Computed values

Ga3AlP2As2 (Fmm2), +3.6% shear strain between [010] and [001] | GGA-PBEsol | lowest optical phonon at the zone centre (negative if imaginary): 88.35 cm⁻¹
hexagonal TaIr3 (P6_3/mmc, no. 194) | HSE | lowest optical phonon at the zone centre (negative if imaginary): 114.7 cm⁻¹
orthorhombic TiSiO4 (titanium orthosilicate) (Cmmm, no. 65) | BLYP | lowest optical phonon at the zone centre (negative if imaginary): 65.36 cm⁻¹
monoclinic GaAlB2P4 (Pm, no. 6), -0.8% equibiaxial strain in (100) | PBE0 | lowest optical phonon at the zone centre (negative if imaginary): 93.34 cm⁻¹
orthorhombic TaPt2 (Cmcm, no. 63) | r²SCAN | lowest optical phonon at the zone centre (negative if imaginary): 50.88 cm⁻¹
tetragonal Fe5Ni (P4/mmm, no. 123), under uniaxial strain of -1.5% in the [001] direction | GGA-PBEsol (remark: not the ground state) | lowest optical phonon at the zone centre (negative if imaginary): 82.84 cm⁻¹
tetragonal TiNbZn2 (P4/mmm, no. 123), under uniaxial strain of +1% in the [100] direction | GGA-PBEsol | lowest optical phonon at the zone centre (negative if imaginary): 148.3 cm⁻¹
L12 VRh3, under uniaxial strain of -1.5% in the [111] direction | HSE | lowest optical phonon at the zone centre (negative if imaginary): 118.1 cm⁻¹
YAlO3 (P21/m) | DFT-LDA | lowest optical phonon at the zone centre (negative if imaginary): 91.22 cm⁻¹ | mean electronic relative permittivity: 3.361 | long-wavelength refractive index (mean over directions): 1.833; vs measured: YAlO3 (Pnma): refractive index = 1.97 (mean index); YAlO3 (orthorhombic distorted perovskite (Pbnm), Pnma): electronic permittivity = 3.677 (single crystal, along a, 300 K, spectroscopic ellipsometry)
monoclinic RbCsAg3AuSb2 (Cm, no. 8) | GGA-PBEsol | lowest optical phonon at the zone centre (negative if imaginary): 26.59 cm⁻¹
rhombohedral Cd3GeI8 (R-3m, no. 166), +0.5% equibiaxial strain in (0001) | rVV10 | lowest optical phonon at the zone centre (negative if imaginary): 33.25 cm⁻¹
hexagonal Ta3N (P-6m2, no. 187) | PET-MAD-S 1.6 (machine-learned potential) | lowest optical phonon at the zone centre (negative if imaginary): -33.43 cm⁻¹
rhombohedral Mg2Cd2ZnTe5 (R3m, no. 160), under +2.25% shear between [0001] and [1-100] | GGA-PBEsol | lowest optical phonon at the zone centre (negative if imaginary): 19.68 cm⁻¹
orthorhombic TaAlRu3 (Cmcm, no. 63) | PET-MAD-S 1.6 (machine-learned potential) | lowest optical phonon at the zone centre (negative if imaginary): 107.4 cm⁻¹
LuNi2Si2 (I4/mmm) | PET-OMat-S (machine-learned potential) | lowest optical phonon at the zone centre (negative if imaginary): 134.8 cm⁻¹
tetragonal Sr4CaS5 (I4/mmm, no. 139) | GGA-PBEsol | lowest optical phonon at the zone centre (negative if imaginary): 53.72 cm⁻¹ | mean electronic relative permittivity: 4.917 | mean lattice thermal conductivity at 300 K: 7.829 W/(m K) | lattice thermal conductivity across the c axis at 300 K: 8.811 W/(m K) | mean lattice thermal conductivity at 300 K with a single isotope of each element: 7.893 W/(m K) | long-wavelength refractive index (mean over directions): 2.217
cubic ZrAu2Al (Fm-3m, no. 225) | GGA-PBEsol | lowest optical phonon at the zone centre (negative if imaginary): 82.23 cm⁻¹
tetragonal Ni2AuGa (P4/mmm, no. 123), -2.4% equibiaxial strain in (001) | HSE | lowest optical phonon at the zone centre (negative if imaginary): 85.58 cm⁻¹
diyttrium carbide electride (R-3m, no. 166) | r²SCAN | lowest optical phonon at the zone centre (negative if imaginary): 128.9 cm⁻¹
trigonal Mg3Cd3Se5Te (P3m1, no. 156), [0001] axis strained by -2.4%, remaining dimensions unchanged | r²SCAN | lowest optical phonon at the zone centre (negative if imaginary): 20.60 cm⁻¹
orthorhombic W2AgRh (Pmm2, no. 25) | GGA-PBEsol | lowest optical phonon at the zone centre (negative if imaginary): 75.94 cm⁻¹ | electron-phonon coupling constant λ: 0.591 | electrons' mean free path at 300 K: 4.586 nm
orthorhombic GaAlSb2 (Pmm2, no. 25) | DFT-LDA | lowest optical phonon at the zone centre (negative if imaginary): 44.94 cm⁻¹
NiCuAl2 (P-6m2) | EAM (force field) (remark: doubtful: it relaxed to a cell whose proportions differ from the given one's by over 8%) | lowest optical phonon at the zone centre (negative if imaginary): 65.96 cm⁻¹
TaWMo2S8 (P3m1), +0.5% biaxial strain in the (0001) plane | r2SCAN+D3(BJ) | lowest optical phonon at the zone centre (negative if imaginary): 18.05 cm⁻¹
monoclinic WMoSe4 (Cm, no. 8) | optPBE-vdW | lowest optical phonon at the zone centre (negative if imaginary): 97.82 cm⁻¹
cubic SrCaCd2 (Fm-3m, no. 225), in the SrCaAg2 lattice | HSE | lowest optical phonon at the zone centre (negative if imaginary): 66.44 cm⁻¹
monoclinic LaY3Sb2Se2 (Pm, no. 6), -1% equibiaxial strain in (100) | r²SCAN | lowest optical phonon at the zone centre (negative if imaginary): 67.02 cm⁻¹
hexagonal YZrAl6 (P-6m2, no. 187) | PET-OMat-S (machine-learned potential) | lowest optical phonon at the zone centre (negative if imaginary): 130.6 cm⁻¹
monoclinic HgZn2CdSSe3 (Cm, no. 8), +1.5% equibiaxial strain in (001) | Stillinger-Weber (force field) | lowest optical phonon at the zone centre (negative if imaginary): 62.43 cm⁻¹
orthorhombic NbAu5 (Cmmm, no. 65) | GGA-PBEsol | lowest optical phonon at the zone centre (negative if imaginary): 62.16 cm⁻¹
rhombohedral Sr2SeTe (R3m, no. 160) | GGA-PBEsol | lowest optical phonon at the zone centre (negative if imaginary): 86.90 cm⁻¹ | mean lattice thermal conductivity at 300 K: 3.894 W/(m K) | lattice thermal conductivity across the c axis at 300 K: 3.809 W/(m K) | lattice thermal conductivity along the c axis at 300 K: 4.066 W/(m K) | mean lattice thermal conductivity at 300 K with a single isotope of each element: 3.979 W/(m K)
orthorhombic MgIrZn (Amm2, no. 38) | GGA-PBEsol | lowest optical phonon at the zone centre (negative if imaginary): 74.61 cm⁻¹ | electron-phonon coupling constant λ: 0.188 | electrons' mean free path at 300 K: 17.69 nm